Compound; Space group; System; Functional; Remark; Result; expt.
hcp Co; P63/mmc; parallel spins; SOGGA; -; mean atomic volume 10.3 Å³/atom; Co (P63/mmc): volume 11.08 Å³/atom (diffraction)
BaBiBS4; C2/m; tin at the bismuth position (Sn(Bi)), at the chemical potential limit most favorable to the defect; r²SCAN with HSE06 band edges; further charges may be stable; "E_f(q = +1, EF = E_VBM) -0.81 eV; E_f(q = -1, EF = E_VBM) 1.54 eV"; -